DFT results

Task: estimate the HSE06 result for Ag on the Bi site (Ag_Bi) in rhombohedral GeBi2Te4 [R-3m] (1 of 8 replaced).
Answer: computed width of the largest electronic gap close to EF 0.940 eV and computed energy gap between occupied and unoccupied states 0.000 eV
Measurements on undoped GeBi2Te4 (R-3m) find a band gap of 0.18 eV.

Task: estimate the r2SCAN result for triclinic K8BC7 [P1] (middle pair) (remark: doubtful).
Answer: computed width of the largest electronic gap close to EF 1.617 eV

Q: What does DD-r²SCANH give for rhombohedral Bi2InFeO6 [R3]?
A: The computed width of the largest electronic gap close to EF is 3.300 eV, the computed energy gap between occupied and unoccupied states is 3.300 eV and the largest single-site spin moment (m_max) is 4.188 μB.

Task: estimate the r²SCAN+D3(BJ)-ATM result for tetragonal silver indium sulfide.
Answer: computed width of the largest electronic gap close to EF 0.818 eV and computed energy gap between occupied and unoccupied states 0.818 eV
In experiments on it, the band gap is 1.9 eV (chalcopyrite, 298 K, low-temperature form).

Task: estimate the HSE06 result for monoclinic TiSi3O8 [P2/m].
Answer: computed width of the largest electronic gap close to EF 2.774 eV and computed energy gap between occupied and unoccupied states 2.774 eV

Q: What does r²SCAN+D3(BJ)-ATM give for Cd4Zn4Se7Te [P3m1]?
A: The computed width of the largest electronic gap close to EF is 0.305 eV and the computed energy gap between occupied and unoccupied states is 0.305 eV.

Task: estimate the HSE06 result for P on the O site (P_O) (5-fold site) in palmierite-type strontium orthovanadate (1 of 32 replaced).
Answer: computed width of the largest electronic gap close to EF 1.770 eV, computed energy gap between occupied and unoccupied states 1.770 eV, total spin moment ms of the cell 1 μB and largest single-site spin moment (m_max) 0.421 μB
As measured, undoped Sr3V2O8 (R-3m) has an optical gap of 3.75 eV (powder, diffuse reflectance edge).

Q: What does r2SCAN give for Rh substituting for Pt in PtN2 [Pa-3] (1 in 16)?
A: The computed width of the largest electronic gap close to EF is 1.362 eV and the computed energy gap between occupied and unoccupied states is 0.000 eV.

Q: What does LDA give for a neutral O vacancy defect (Vac_O) (site 1 of 4) in monoclinic ordered AlTa0.5Nb0.5O4 [C2] (supercell size: 24 atoms)?
A: The computed width of the largest electronic gap close to EF is 1.860 eV and the computed energy gap between occupied and unoccupied states is 0.883 eV.

Task: estimate the r2SCAN result for Br on the Se site (Br_Se) in tetragonal ordered CdS0.5Se0.5 [P-4m2] (1 of 8 replaced).
Answer: computed width of the largest electronic gap close to EF 1.188 eV and computed energy gap between occupied and unoccupied states 0.000 eV

Task: estimate the HSE06 result for Te on the Se site (Te_Se) (next to 4 Mg) in orthorhombic Mg4PbSe5 [Imm2] (dopant: Te, 5%).
Answer: computed width of the largest electronic gap close to EF 2.211 eV and computed energy gap between occupied and unoccupied states 2.211 eV

Q: What does HSE06 give for Mg3Cd3S5Te [Cm]?
A: The computed width of the largest electronic gap close to EF is 2.109 eV and the computed energy gap between occupied and unoccupied states is 2.109 eV.

Q: What does HSE06 give for Ir on the Li site (Ir_Li) (4-fold site) in orthorhombic lithium oxide [Pnma] (1 of 32 replaced)?
A: The computed width of the largest electronic gap close to EF is 2.584 eV and the computed energy gap between occupied and unoccupied states is 2.584 eV.
In the lab, undoped Li2O (Fm-3m) shows a band gap of 8.0 eV (single crystal).

Task: estimate the DSH result for Al on the Fe site (Al_Fe) (site 1 of 2) in monoclinic Rb4K2Fe2O5 [Cm] (1 of 4 replaced) (remark: doubtful).
Answer: computed width of the largest electronic gap close to EF 1.566 eV

Task: estimate the SCAN+rVV10 result for neutral Cd on the Te site (Cd_Te) (site 2 of 2) in rhombohedral Cd7Se5Te2 [R3m] (supercell size: 42 atoms).
Answer: computed width of the largest electronic gap close to EF 0.338 eV and computed energy gap between occupied and unoccupied states 0.338 eV

Task: estimate the r²SCAN+rVV10 result for S on the O site (S_O) (site 1 of 6) in monoclinic CoI2O6 [P21] (1 of 24 replaced).
Answer: computed width of the largest electronic gap close to EF 1.476 eV and computed energy gap between occupied and unoccupied states 1.476 eV
As measured, undoped CoI2O6 (P21) has a band gap of 3.7 eV (powder, optical absorption edge).

Q: What does HSEsol give for a neutral O vacancy defect (Vac_O) (site 4 of 4) in monoclinic ordered ScTa0.5Nb0.5O4 [P2] (supercell size: 24 atoms)?
A: The computed width of the largest electronic gap close to EF is 3.473 eV and the computed energy gap between occupied and unoccupied states is 1.622 eV.

Task: estimate the PBEsol result for Si on the Ga site (Si_Ga) (next to 3 As and 1 P) in orthorhombic ordered In0.25Ga0.75P0.25As0.75 [Pmm2] (1 of 12 replaced).
Answer: computed width of the largest electronic gap close to EF 0.335 eV and computed energy gap between occupied and unoccupied states 0.000 eV

Q: What does LDA give for a neutral H interstitial defect (H_i) in hexagonal ordered W0.5Mo0.5S2 [P-6m2] (supercell size: 24 atoms)?
A: The computed width of the largest electronic gap close to EF is 0.451 eV and the computed energy gap between occupied and unoccupied states is 0.000 eV.
As measured, undoped W0.5Mo0.5S2 (alloy, P63/mmc) has a band gap of 1.4 eV (photoluminescence at ambient conditions).

Q: What does PBEsol give for a neutral Zn vacancy (next to 2 S and 2 Se) in Zn4SSe2Te [Amm2] (32-atom cell)?
A: The computed width of the largest electronic gap close to EF is 1.127 eV and the computed energy gap between occupied and unoccupied states is 0.000 eV.

Q: What does HSE06 give for tetragonal In5GaP4As2 [P-4m2]?
A: The computed width of the largest electronic gap close to EF is 1.032 eV and the computed energy gap between occupied and unoccupied states is 1.032 eV.

Q: What does HSE06 give for RuFeTe4 [P2/m]?
A: The computed width of the largest electronic gap close to EF is 1.127 eV and the computed energy gap between occupied and unoccupied states is 1.127 eV.

Task: estimate the HSE06 result for Sb on the Se site (Sb_Se) (site 2 of 2) in a sheet of ordered MoS1.25Se0.5Te0.25 (1 of 8 replaced) (remark: doubtful).
Answer: computed width of the largest electronic gap close to EF 1.268 eV

Q: What does HSE06 give for a neutral O vacancy defect (Vac_O) (site 3 of 3) in triclinic Y3PO3 [P-1] (supercell size: 28 atoms)?
A: The computed width of the largest electronic gap close to EF is 1.379 eV and the computed energy gap between occupied and unoccupied states is 1.379 eV.

Q: What does HSE06 give for S on the As site (S_As) (site 4 of 7) in orthorhombic Ga4Al3As7 [Imm2] (1 of 14 replaced)?
A: The computed width of the largest electronic gap close to EF is 1.540 eV and the computed energy gap between occupied and unoccupied states is 0.000 eV.